Simulation summary

Compound; Space group; Case; Theory; Remark; Result; expt.
Li2BaV2O7; R32; -; r2SCAN meta-GGA; -; "quadrupole coupling size (Ba) 28.6 MHz; highest NQR line (Ba) 14.3 MHz; field gradient Vzz (V) 1.48 ×10²¹ V/m²; field gradient's asymmetry (V) 0.00; quadrupole coupling size (V) 1.86 MHz; highest NQR line (V) 0.399 MHz"; -
tetragonal Ag2InAl2; P4/mbm, No. 127; -; r2SCAN meta-GGA; -; "permittivity at 633 nm (ε1) -31; permittivity at 633 nm (ε2) 31"; -
chromium aluminium carbide MAX phase; P6_3/mmc, No. 194; -; r2SCAN meta-GGA; -; "shear modulus 134 GPa; Young's modulus 317 GPa"; shear modulus 105 GPa (polycrystal, ultrasonic speeds of sound), Young's modulus 278 GPa (polycrystal, 298 K, hot-pressed at 1400 C for 1 h)
triclinic C6H4CuN5; P-1, No. 2; conduction electrons; HSE06+SOC; The electrons are so heavy that they may hop rather than move in bands, which the calculation assumes; "Seebeck coefficient at 300 K (doping 1e+18 per cm³) -717 μV/K; Seebeck coefficient at 300 K (doping 1e+19 per cm³) -518 μV/K; Seebeck coefficient at 300 K (doping 1e+20 per cm³) -320 μV/K; Seebeck coefficient at 300 K (doping 1e+21 per cm³) -126 μV/K"; -
monoclinic ScAl7N8; Cm, No. 8; point defect Tm_Sc; HSE06 hybrid DFT; -; "zero phonon line (electron capture at charge +1) 4.93 eV; relaxation energy (electron capture at charge +1) 0.77 eV; mean phonon energy (electron capture at charge +1) 72 meV; lower bound on the Huang Rhys factor (electron capture at charge +1) 10.7; classical barrier to nonradiative capture (electron capture at charge +1) 5.65 eV; emission peak if radiative (electron capture at charge +1) 4.16 eV"; -
triclinic Sn4Pb4SeSTe6; P-1, No. 2; -; DFT (PBEsol); -; volume 30.5 Å³/atom; -
HgTe; F-43m; -1.5% uniaxial strain along [110]; r2SCAN meta-GGA; without LO-TO splitting; highest zone-center phonon 103 cm-1; HgTe (zinc blende, F-43m): highest zone-centre phonon 116 cm⁻¹ (film, 1.5 K, resonant Raman scattering)
tetragonal Y3Pd2; P4/mbm, No. 127; -; r2SCAN meta-GGA; -; "electrons per atom (filled shells, Y 4d) 1.9; band centre from the Fermi level (filled shells, Y 4d) -1.99 eV; electrons per atom (filled shells, Pd 4d) 9.3; band centre from the Fermi level (filled shells, Pd 4d) -3.55 eV"; -
monoclinic Sr(XeF2)3(PF6)2; C2/m, No. 12; -; r2SCAN+rVV10; -; "nearest neighbours (P–F) 1.59 Å; nearest neighbours (Xe–F) 1.99 Å; nearest neighbours (Sr–F) 2.46 Å"; -
cubic Cu6FeGeSe8; F-43m, No. 216; -; r2SCAN meta-GGA; -; "field gradient Vzz (Cu) -0.69 ×10²¹ V/m²; field gradient's asymmetry (Cu) 0.86; quadrupole coupling size (Cu) 3.67 MHz; highest NQR line (Cu) 2.05 MHz; field gradient Vzz (Fe) 0.00 ×10²¹ V/m²; field gradient Vzz (Ge) 0.00 ×10²¹ V/m²"; -
La0.5Y1.5BiO2; I4/mmm; random alloy; r2SCAN meta-GGA; -; "mean nearest neighbour distances (La–O) 2.37 Å; mean nearest neighbour distances (Y–O) 2.23 Å"; -
monoclinic Cs6Au2ClF3; C2/m, No. 12; -; r2SCAN+rVV10; -; "nearest neighbours (Cs–F) 2.82 Å; nearest neighbours (Au–Au) 2.89 Å; nearest neighbours (Cs–Cl) 3.38 Å"; -
trigonal Ti5V7; P-3m1, No. 164; point defect Zr_Ti (next to 6 V), substitution level 1/15; r2SCAN meta-GGA; -; substitution energy 0.10 eV; -
La4Pd3Sn; Pmm2; -; r2SCAN meta-GGA; -; "plasma frequency 2.81 eV; rms Fermi velocity 3.53 ×10⁵ m/s; resistivity times mean free path 23.4 ×10⁻¹⁶ Ω m²; lowest plasma frequency 1.58 eV; highest plasma frequency 3.55 eV; resistivity times mean free path along best axis 15.2 ×10⁻¹⁶ Ω m²"; -
trigonal RuCu2; P-3m1, No. 164; -; BLYP+SOC; -; calculated band gap 0.00 eV; -
orthorhombic Ge2Se; Cmcm, No. 63; -; r2SCAN+D4; -; magnetic moment 0.00 μB/atom; -
wurtzite-derived Mg2PN3; -; -; HSE06+BSE; -; "binding energy of the lowest direct exciton 0.597 eV; refractive index at 589 nm with excitons 2.115"; -
AsTe; C2; -; r2SCAN+rVV10; -; calculated least direct gap with spin-orbit coupling 0.85 eV; -
tetragonal Nb4W3Mn; P4/mmm, No. 123; -; r2SCAN meta-GGA; -; "states at Fermi level with spin-orbit coupling 0.62 per eV per atom; cohesive energy with spin-orbit coupling 6.42 eV/atom"; -
orthorhombic PdSn3; Cmcm, No. 63; -; r2SCAN meta-GGA; -; "field gradient Vzz (Pd) 1.94 ×10²¹ V/m²; field gradient's asymmetry (Pd) 0.95; quadrupole coupling size (Pd) 31.0 MHz; highest NQR line (Pd) 8.25 MHz"; -
trigonal zinc monoxide; P3m1, No. 156; -; PET-MAD-S 1.6 (machine-learned potential); -; lowest optical phonon at the zone centre (negative if imaginary) 57.15 cm⁻¹; -
monoclinic CuAuSeS3; P2_1/m, No. 11; -; r2SCAN meta-GGA; -; "energy above hull 47 meV/atom; cohesive energy 3.21 eV/atom; density 5.87 g/cm³; formation energy with spin-orbit coupling -0.100 eV/atom"; -
tetragonal Ti4MoCN4; I4/mmm, No. 139; -; DFT (PBEsol); -; formation energy -1.50 eV/atom; -
monoclinic B3ON2F; Cc, No. 9; -; DD-r2SCANH; -; excess of the least direct gap over the band gap by DD-r2SCANH 0.00 eV; -